Mg3Ni2Hg2 intermetallic (Cmmm, No. 65) / r2SCAN+rVV10 / bulk modulus B: 65 GPa
La3MgN (lanthanum magnesium nitride) (Pm-3m, No. 221) / r2SCAN+rVV10 / bulk modulus B: 60 GPa
Zr3TaPt2Ge4 (zirconium tantalum platinum germanide) (Cm, No. 8) / DFT-PBEsol / bulk modulus B: 169 GPa
CaThGe3O9 (R-3, No. 148) / DFT (r2SCAN) / bulk modulus B: 183 GPa
MoPd5 intermetallic (P-62m, No. 189) / DFT-PBEsol / bulk modulus B: 230 GPa
La2Mo2O9 (P1) / DFT (r2SCAN) / bulk modulus B: 64 GPa
SrCoRuO5 (strontium cobalt ruthenium oxide) (P21/c, No. 14) / DFT (r2SCAN) / bulk modulus B: 117 GPa
Y3Al4Sn2 (P-62m) / DFT (r2SCAN) / bulk modulus B: 74 GPa
Sc4Mg3In2 intermetallic (P-3m1, No. 164) / DFT (r2SCAN) / bulk modulus B: 60 GPa
scheelite-type BaWO4 / vdW-DF2 / bulk modulus B: 59 GPa; vs measured: bulk modulus 52 GPa (scheelite, 300 K, powder x-ray diffraction under pressure)
V3Fe2Pt3 (Immm) / DFT (r2SCAN) / bulk modulus B: 187 GPa
CdHgMg4S6 (P3m1) / PET-OMat-S (machine-learned potential) / bulk modulus B: 53 GPa